DFT results

palladium telluride Pd5Te7 (C2/m) by r2SCAN → volume per atom 24.4 Å^3/atom
La-Mg-Ru compound La2Mg3Ru2 (C2/m) by r2SCAN → resistivity–mean free path product along the worst axis 36.8 ×10⁻¹⁶ Ω m²
Ca-Mg-In compound CaMgIn (P-62m) by r2SCAN → Ca 3d partial density of states at the Fermi level per eV per Ca atom 0.23, In 5s partial density of states at the Fermi level per eV per In atom 0.019, In 5p partial density of states at the Fermi level per eV per In atom 0.44
Ru-Rh-In compound RuRh2In3 (I4/mmm), I4/mmm ordered phase, 56% dissimilar pairs by PET-MAD-S 1.6 (machine-learned potential) → volume per atom 16.5 Å^3/atom
barium cadmium telluride Ba2CdTe3 (Pnma) by r²SCAN+rVV10 → average atomic basin volume of barium from Bader analysis 29.4 Å³, average atomic basin volume of cadmium from Bader analysis 22.7 Å³, average atomic basin volume of tellurium from Bader analysis 47.6 Å³
LiNbO3-type PbZnO3, T = 600 K by r2SCAN → median mean free path Λ of thermal energy carriers 19 nm, median velocity of the phonons responsible for heat conduction 2.4 km/s, median τ_ph (heat carriers) 7.2 ps
Zr-Pd-Sn compound ZrPdSn (F-43m) by LAK → calculated energy gap 0.65 eV
orthorhombic Ca2Si, T = 600 K by r2SCAN → cubic anharmonic force as a percentage of the harmonic force at classical thermal displacements 25, percentage contribution of four-phonon processes to the scattering of heat-carrying phonons 13, wave-like tunneling share of κ_L in percent 26
Hf (P63/mmc), (10-10) surface plane, top layer Hf, then 2 Hf by r2SCAN → mean tensile surface stress (τ_11 + τ_22)/2 1.7 N/m
Nb-W-Fe compound Nb6WFe (I4/mmm) by r2SCAN → density of states at the Fermi level with spin-orbit coupling 0.76 per eV per atom, atomization energy per atom with SOC 6.25 eV/atom
Ti2Pd9Ag (P4/mmm) by r2SCAN → resistivity–mean free path product along the worst axis 29.3 ×10⁻¹⁶ Ω m²
Pd3RuO8 (R-3m) by r2SCAN → volumetric mass density 5.75 g/cm^3, signed distance to the hull of all other phases (positive above) 112 meV/atom, cohesive energy per atom 3.98 eV/atom
yttrium rhodium arsenide YRh2As2 (P4/nmm), neutral Rh_i center, 30-atom host supercell by r²SCAN-L → density of states within about 0.4 eV of the Fermi energy 0.545 states/eV per atom
B2CSe (I-42d) by r2SCAN → volume per atom 9.8 Å^3/atom
barium silver tantalum sulfide BaAgTaS4 (P21/m) by HSE06 → calculated minimum direct band gap 3.14 eV, calculated band gap with SOC 2.93 eV, calculated minimum direct band gap with spin-orbit coupling 3.12 eV
TeO2 (P21/c) by r2SCAN → compression modulus 29 GPa [experimental value: TeO2 (tetragonal, P41212): bulk modulus = 47.35 GPa (298 K, adiabatic, Hill average from single-crystal constants, ultrasonic pulse)]
In0.8125Ga0.1875As/In0.625Al0.375As on InP(001) by HSE06+SOC → barrier height for electrons going from In0.8125Ga0.1875As to In0.625Al0.375As 0.475 eV, barrier height for holes going from In0.8125Ga0.1875As to In0.625Al0.375As 0.252 eV, calculated E_g(In0.8125Ga0.1875As) 0.421 eV, calculated E_g(In0.625Al0.375As) 1.15 eV
manganese rhodium telluride Mn2RhTe6 (P-31m) by r²SCAN+rVV10 → manganese electric field gradient (V_zz) 1.07 ×10²¹ V/m², manganese electric field gradient (EFG) asymmetry parameter 0.00, unsigned quadrupole coupling constant (QCC) of Mn 8.54 MHz, highest nuclear quadrupole resonance frequency of manganese 2.56 MHz, rhodium electric field gradient (V_zz) 1.30 ×10²¹ V/m², rhodium electric field gradient (EFG) asymmetry parameter 0.00
BiTeS (C2/m) by r²SCAN+rVV10 → volume per atom 30.4 Å^3/atom
chalcopyrite CuGaS2 by r2SCAN → compression modulus 86 GPa [experimental value: bulk modulus = 96 GPa]
yttrium silver selenide YAgSe2 (P-3m1) by r2SCAN → volume per atom 24.1 Å^3/atom
La-Rh-Pt compound La4RhPt2 (C2/m) by r2SCAN → imaginary part of the interband dielectric function at 0.5 eV 46, imaginary part of the interband dielectric function at 0.75 eV 32, imaginary part of the interband dielectric function at 1 eV 26, imaginary part of the interband dielectric function at 1.25 eV 24, imaginary part of the interband dielectric function at 1.5 eV 21, imaginary part of the interband dielectric function at 2 eV 14
CeGdCl3 (C2/m) by r²SCAN+U → effective mass of electrons along the crystallographic b axis 16 m_e, electron m* at 10° relative to the a–b plane normal 38 m_e
lithium zinc scandium selenide LiZn2ScSe4 (I-42m), at the lattice parameters of LiZn2GaSe4 by HISS → lowest zone-centre optic mode frequency (negative when imaginary) 67.99 cm-1
LiCd2AlTe4 (I-4) by r²SCAN+rVV10 → shear modulus of elasticity 14.3 GPa, Young's modulus 37.9 GPa, Poisson's ratio (μ) 0.33, volumetric mass density 5.02 g/cm^3, bulk modulus B 37.1 GPa, elastic anisotropy index Aᵁ 0.77
Sc-Mg-Rh-Pd compound Sc5Mg2Rh2Pd (P4/mbm) by r2SCAN → imaginary part of the interband dielectric function at 0.5 eV 72, imaginary part of the interband dielectric function at 0.75 eV 47, imaginary part of the interband dielectric function at 1 eV 36, imaginary part of the interband dielectric function at 1.25 eV 27, imaginary part of the interband dielectric function at 1.5 eV 22, imaginary part of the interband dielectric function at 2 eV 15
Cu2GeS2Te (Imm2), uniaxially strained by +2% along [010] by PBEsol (remark: without LO-TO splitting) → highest Γ-point phonon frequency 349 cm-1
Ge4SeS3 (Pm) by GW (G0W0 from r²SCAN) → calculated energy gap 1.28 eV
Li-Pd-Cd compound LiPd4Cd8 (I4/mmm) by r2SCAN → compression modulus 79 GPa
Ca-Pd-Zn compound Ca2PdZn3 (R-3m) by r2SCAN → imaginary part of the interband dielectric function at 0.5 eV 81, imaginary part of the interband dielectric function at 0.75 eV 51, imaginary part of the interband dielectric function at 1 eV 25, imaginary part of the interband dielectric function at 1.25 eV 16, imaginary part of the interband dielectric function at 1.5 eV 13, imaginary part of the interband dielectric function at 2 eV 9.9
Ta2RhB2 (P4/mbm) by r2SCAN → imaginary part of the interband dielectric function at 3 eV 20, imaginary part of the interband dielectric function at 5 eV 13
hafnium vanadium tungsten nitride HfV2WN4 (Pmm2) by r2SCAN (remark: doubtful) → electron-phonon resistivity at 300 K 60.9 micro-ohm cm